HSE06 with spin–orbit coupling gives Nb2Se9 in P-1 an intrinsic σ/τ at 900 K of 0.0013 ×10¹⁸ per Ω m s.

DFT (r2SCAN) predicts that Pb2Pm2O7 in Fd-3m has a formation energy from the elements of -2.30 eV/atom.

r2SCAN+rVV10 predicts that La4GeBiN in Cmcm has a net spin magnetic moment including spin–orbit interaction of 1.38 μB per formula unit.

DFT (r2SCAN) gives a Cl-for-O substitution (ClO) in monoclinic zirconium oxide a metastable (+2/+1) charge transition level above the VBM of -0.22 eV.

DFT (r2SCAN) gives ReIr3 in P6_3/mmc a bulk modulus K of 391 GPa.

DFT (r2SCAN) gives Ru4FeGa5 in P4/mmm (remark: doubtful; without LO-TO splitting) a highest Γ-point phonon frequency of 249 1/cm.

hybrid DFT (HSE06) predicts that KNiO6I in P312 (+2.4% uniaxial strain along [0001], other dimensions held) has a computed band gap of 3.25 eV.

r2SCAN and r2SCAN+rVV10 predicts that rock-salt KBr in Fm-3m has a maximum polar-mode LO frequency ωLO of 169 1/cm. Experimentally, KBr (Fm-3m) has a zone-centre LO phonon of 158 cm⁻¹ (NaCl structure, 298 K, IR reflectivity analysis).

r2SCAN with HSE06 band edges gives Ti3Ir on 3C-SiC(001) (remark: this method failed its lab check) an electron Schottky barrier of 0.23 eV and a hole Schottky barrier of 1.99 eV.

DFT (r2SCAN) predicts that Th3In5 in Cmcm has an average Bader charge of Th of 1.39 e and an average Bader charge of In of -0.83 e.

DFT (r2SCAN) gives V4Fe5Ga in P4/mmm (remark: doubtful) a mean density of states in a window of roughly ±0.2 eV centred on EF of 0.632 states/eV per atom, a DOS spin polarization near EF of 54.82 % and a highest spin moment of any atom of 1.869 Bohr magnetons.

r2SCAN+U predicts that SrCeScO4 in Cmc21 has a local magnetic moment on Ce of 0.93 Bohr magnetons.

r2SCAN+U gives α-manganese(II) orthogermanate a net spin moment of 0.00 μB/atom.

PET-OMat-S (machine-learned potential) gives SrB6 in Pm-3m (-2.25% uniaxial strain along [110]) (remark: without LO-TO splitting) a highest Γ-point phonon frequency of 1207 1/cm.

DFT (r2SCAN) predicts that zinc orthosilicate-II (external pressure of 5 GPa) has an average volume per atom of 11.0 Å^3/atom. Measurements on Zn2SiO4 (R-3) at ambient pressure find a volume of 12.52 Å³/atom (diffraction).

r2SCAN+rVV10 gives KYSnBr6 in P-31c a Vzz(Sn) of 0.88 ×10²¹ V/m², an electric field gradient asymmetry η at the tin nucleus of 0.00, a Vzz(Br) of -11.7 ×10²¹ V/m², an electric field gradient asymmetry η at the bromine nucleus of 0.52, a magnitude of e²qQ/h at the Br site of 87.2 MHz and a highest Br NQR frequency of 45.5 MHz.

DFT (r2SCAN) predicts that Cd3Zn5S6Te2 in P3m1 (+1.6% biaxial (0001) strain at constant perpendicular cell length) has a computed lowest direct bandgap of 0.727 eV.

r2SCAN+rVV10 predicts that Bi(NO3)3 in P21/c has an average volume per atom of 12.8 Å^3/atom.

HSE06+BSE gives CaSc2ZrO6 in R3 (sheared by +2.4% between the [11-20] and [0001] axes) an EB of the lowest-lying direct exciton of 0.894 eV, a lowest bright exciton energy of 5.300 eV and a refractive index at 589 nm including excitonic effects of 2.132.

rev-vdW-DF2 predicts that TaSn2PtS8 in P2/m has a formation energy from the elements of -0.59 eV/atom.

DFT (r2SCAN) predicts that hexagonal yttrium(III) oxide in P-3m1 has a Vzz(Y) of 8.08 ×10²¹ V/m² and an electric field gradient asymmetry η at the yttrium nucleus of 0.00.

r2SCAN+rVV10 gives AuRhTe2 in R-3m a resistivity–mean free path product along the worst axis of 104 ×10⁻¹⁶ Ω m².

DFT (PBEsol) gives an Au-for-Ni substitution (AuNi) (11-fold site) in Ni6HfGe4 in P-6m2 (1 in every 18 substituted) a ΔE_sub of 1.19 eV.

DFT (PBEsol) predicts that Rb2BeO2 in I4/mmm (remark: without LO-TO splitting) has a highest Γ-point phonon frequency of 1431 1/cm.

DFT (r2SCAN) predicts that Ca3GeN3 in R-3 (temp. 300 K) has a heat-carrier mean free path (median) of 50 nm, a median vg (heat carriers) of 3.7 km/s and a κ-weighted median phonon relaxation time of 12 ps.

DFT (r2SCAN) gives Lu2S3 in R-3c a ratio of bulk to shear moduli (K/G) of 2.36, a longitudinal sound velocity vL of 4.52 km/s, a transverse speed of sound of 2.35 km/s, a mean sound speed of 2.63 km/s, a Debye temp. of 273 K and a minimum lattice thermal conductivity κ_min of 0.62 W/m·K. When it is measured, the Debye temperature is 266 K (ε, Al2O3 structure).

DFT (PBEsol) predicts that the (110) facet of MgZrNi2 in Fm-3m (6.6-Å-thick slab) has a surface energy per unit area of 1.66 J/m2.

DFT-LDA gives a neutral Al vacancy defect (VAl) (site 3 of 4) in CaMg3Al8 in P3m1 (36-site supercell) a mean density of states in a window of roughly ±0.4 eV centred on EF of 0.432 states/eV per atom.

DFT (r2SCAN) gives Ta4WMo5 in P4/mmm a plasma frequency ωp of 7.17 eV, a √⟨v_F²⟩ of 8.35 ×10⁵ m/s, a ρλ of 8.48 ×10⁻¹⁶ Ω m², a minimum plasma frequency of 6.64 eV, a maximum plasma energy ħω_p of 7.41 eV and a product of resistivity and electron mean free path along the most favourable axis of 7.87 ×10⁻¹⁶ Ω m².

r2SCAN+rVV10 predicts that C18H14N4OS in P21 has a computed band gap of 2.65 eV.

DFT (r2SCAN) gives the (11-22) facet of GdCo3ZnB in P6/mmm an E_vac − EF of 3.97 eV.

DFT (r2SCAN) gives CsVN2 in Fd-3m (temp. 300 K) a phonon frequency below which 50% of the heat is carried of 217 1/cm and a phonon frequency below which 90% of the heat is carried of 366 1/cm.